DFT results

| Compound | Space group | System | Functional | Result | experimental value |
|---|---|---|---|---|---|
| SrMg3(CO3)4 | R32 | - | r2SCAN | square of the largest thickness-shear coupling factor k 7.3 %; maximum effective transverse piezoelectric stress constant of a clamped thin film 0.79 C m⁻²; (e31,f²/ε)_max 9.0 GPa | - |
| Hf2Zr2Hg2C3 | P-3m1 | - | r2SCAN | theoretical density 11.26 g/cm3; decomposition energy ΔEd (compound minus competing phases) 13 meV atom⁻¹; cohesion energy 6.14 eV/atom; total DOS at the Fermi energy 0.30 per eV per atom | - |
| Ca3AgIn | Cmcm | - | r2SCAN | average QTAIM atomic volume of Ca 18.9 Å^3; average QTAIM atomic volume of Ag 43.6 Å^3; average QTAIM atomic volume of In 49.8 Å^3 | - |
| C5Cl3MnO5Sn | P2_1/c | -2% biaxial strain parallel to (001) | r2SCAN+rVV10 | volume per atom 18.3 Å³/atom | unstrained C5Cl3MnO5Sn (P21/c): volume = 20.69 Å³/atom (diffraction) |